{"formula": "Li2O", "sg": "Fm-3m", "xc": "LAK", "isotropic shear modulus [GPa]": 73.3, "E (polycrystalline average) [GPa]": 173, "elastic constant C11 [GPa]": 223, "elastic constant C12 [GPa]": 22.0, "elastic constant C13 [GPa]": 22.0, "observed": "Young's modulus 140 GPa (ceramic), C11 216 GPa, C12 21.5 GPa (300 K, inelastic neutron scattering)"}